GGA-PBEsol predicts that LiBiTe2 [R-3m] has a second-order elastic constant C33 of 50.44 GPa, a second-order elastic constant C44 of 21.85 GPa, a Voigt-Reuss-Hill Poisson ratio ν_VRH of 0.250, a longitudinal acoustic velocity (polycrystalline average) of 3.006 km s⁻¹, a S-wave velocity of the polycrystalline material of 1.735 km s⁻¹ and a Debye temperature from elastic wave velocities of 188.0 K.

r²SCAN+rVV10 gives Co3O4 [Fd-3m] a second-order elastic constant C33 of 322 GPa, a second-order elastic constant C44 of 109 GPa and a second-order elastic constant C66 of 109 GPa.

B3LYP predicts that AlTi4N3 MAX phase has a second-order elastic constant C33 of 372 GPa, a second-order elastic constant C44 of 157 GPa and a second-order elastic constant C66 of 150 GPa.

r²SCANh predicts that CsCl-type LaAg [Pm-3m, cubic] has a second-order elastic constant C33 of 81.2 GPa, a second-order elastic constant C44 of 23.3 GPa and a second-order elastic constant C66 of 23.3 GPa. In experiments on it, the C44 is 20.9 GPa (270 K, elastic constant measurement).